DFT results

DFT-r2SCAN predicts that Sc2NiAs2 in P63/mmc has a Ni quadrupolar coupling constant C_Q (absolute value) of 6.33 MHz and a position of the highest-frequency peak in the nickel NQR spectrum of 3.17 MHz.
r²SCAN+rVV10 predicts that Bi2Po2S in R-3m, no. 166 has an average electron effective mass of 0.06 m0.
DFT-r2SCAN gives ZrIr2Si2 in I4/mmm an imaginary part of the interband dielectric function at 3 eV of 12 and an imaginary part of the interband dielectric function at 5 eV of 9.7.
DFT-r2SCAN gives YZn2In2 in I4/mmm, no. 139 a resistivity–mean free path product along the worst axis of 32.4 ×10⁻¹⁶ Ω m².
HSE06+BSE predicts that AsOF in Cc, no. 9 (ε_biax = +1% in the (100) plane) has a ground-state direct-exciton binding energy of 1.265 eV, an excitation energy of the lowest-lying bright excitonic state of 4.391 eV and a refractive index at λ = 589 nm from the Bethe–Salpeter equation of 1.891.
vdW-DF2 gives Ba2Cu2BiAs in P-3m1, no. 164 (2/2 superlattice) (remark: doubtful: it includes the strain energy of another functional's geometry) a formation energy from the elements of -0.69 eV per atom.
r²SCAN+rVV10 predicts that ruthenium tetracarbonyl in Ibam, no. 72 has a mean atomic volume of 15.0 Å³ per atom. Experiment gives RuC4O4 (P21/c) a volume of 15.82 Å³/atom (293 K, diffraction).
DFT-r2SCAN gives MnCuAl2 in P4/mmm, no. 123 a shear elastic modulus of 66.4 GPa, a Poisson ratio of 0.26, a ρ of 5.39 g/cm³, a bulk modulus of elasticity of 116 GPa and an A_U of 2.1.
HSE12s gives Ca2ZrSnN4 in P2/m (at 6 GPa) a mean atomic volume of 12.6 Å³ per atom.
DFT-r2SCAN predicts that the (012) surface of HfZrCoAs in P21/m has a surface energy of 1.53 J m⁻².
r²SCAN+rVV10 gives 63.9Ta2O5–27.9HfO2–8.2SiO2 glass (mol%) (remark: a learned potential made the glass; this method failed its lab check; its conductivities tend to be low) a harmonic (Allen-Feldman) thermal conductivity at 100 K of 0.354 W/m·K, a harmonic (Allen-Feldman) thermal conductivity at 150 K of 0.479 W/m·K, a harmonic (Allen-Feldman) thermal conductivity at 200 K of 0.572 W/m·K, a harmonic (Allen-Feldman) thermal conductivity at 250 K of 0.641 W/m·K, a harmonic (Allen-Feldman) thermal conductivity at 400 K of 0.762 W/m·K and a harmonic (Allen-Feldman) thermal conductivity at 500 K of 0.803 W/m·K.
DFT-r2SCAN predicts that ScZn3 in P63/mmc, no. 194 has a width of the photon-energy range with hyperbolic dispersion of 0.00 eV and an average imaginary part of the interband relative permittivity (800–2500 nm) of 55.
DFT-r2SCAN predicts that ZrTa2AlC2 in P63/mmc, no. 194 has an average imaginary part of the interband relative permittivity (800–2500 nm) of 23.
DFT-r2SCAN predicts that Sc2Ir5AlB2 in P4/mbm has a Fermi-level DOS projected onto Sc 3d orbitals (per eV per Sc atom) of 0.065, a Fermi-level DOS projected onto Ir 5d orbitals (per eV per Ir atom) of 0.11, a Fermi-level DOS projected onto Al 3p orbitals (per eV per Al atom) of 0.012 and a Fermi-level DOS projected onto B 2p orbitals (per eV per B atom) of 0.050.
DFT-HSE06 predicts that AlRh2O6 in P42/mnm has a calculated VBM–CBM gap of 0.00 eV.
DFT-r2SCAN predicts that PdCu in R-3m, no. 166 has a g(E_F) of 0.45 per eV per atom.
DFT-r2SCAN gives BaMn2PN in Cmcm, no. 63 a N 2p orbital occupancy per atom of 4.5 and a nitrogen 2p band centre (filled states only, valence band top at zero) of -3.73 eV.
r²SCAN+SOC predicts that holes in ScI3 in R-3 has a Seebeck coefficient at 900 K and a carrier concentration of 1e+18 cm⁻³ of 684 uV/K, a Seebeck coefficient at 900 K and a carrier concentration of 1e+19 cm⁻³ of 486 uV/K, a Seebeck coefficient at 900 K and a carrier concentration of 1e+20 cm⁻³ of 290 uV/K and a Seebeck coefficient at 900 K and a carrier concentration of 1e+21 cm⁻³ of 108 uV/K.
AM05 gives V3Se in Pm-3n a formation energy from the elements of -0.34 eV per atom.
DFT-r2SCAN gives RhPt4Cu3 in I4/mmm, no. 139 a bulk modulus B of 230 GPa.
r²SCAN+rVV10 gives Mg2HgCdSe4 in I-42m a specific isochoric heat capacity c_v at T = 298 K of 0.278 J/(g K).
r²SCAN+rVV10 predicts that Cs3Sc3NpS8 in R-3m, no. 166 has a formation energy from the elements of -1.99 eV per atom.
DFT-r2SCAN gives Na2Be2F7 in C2/m, no. 12 an E above hull of 63 meV atom⁻¹, a cohesion energy of 4.41 eV per atom and a ρ of 2.31 g/cm³.
DFT-r2SCAN gives NaCuPO4 in P21/c a net magnetization of 0.00 μB per atom.
DD-r²SCANH gives ScTi2TaO8 in I-4m2, no. 119 a calculated VBM–CBM gap of 4.93 eV.
PET-OMAD-S (machine-learned potential) predicts that Pb2SnCdTe4 in R3m, no. 160 (ordered R3m structure with 10% unlike-atom pairs) has a ΔE vs. R-3m order of 2.295 meV atom⁻¹.
DFT-r2SCAN gives Y6AmO12 in R-3 a V_zz(Y) of -11.2 ×10²¹ V/m² and a η_Q(Y) of 0.37.
time-dependent r²SCAN gives V2W3Si3C in P63/mcm an energy of the dominant peak in the electron energy-loss spectrum from time-dependent DFT of 23.0 eV.
r²SCAN+U gives vanadium(IV) sulfate in P1, no. 1 an average V Bader charge of 2.32 e, an average S Bader charge of 4.08 e and an average O Bader charge of -1.31 e.
DFT-r2SCAN gives La2Pd3AuAs4 in P-4m2, no. 115 a g(E_F) of 0.35 per eV per atom.
DFT-r2SCAN predicts that Na2NpPuN4 in P2/m, no. 10 (T/K = 600) has a median group velocity v_g of the heat carriers in the direction of maximum thermal conductivity of 2.5 km s⁻¹ and a median lifetime of phonons carrying heat along the best-conducting direction of 2.4 ps.
DFT-HSE06 gives CaCu4Sb2 in R-3m, no. 166 a calculated VBM–CBM gap of 0.00 eV.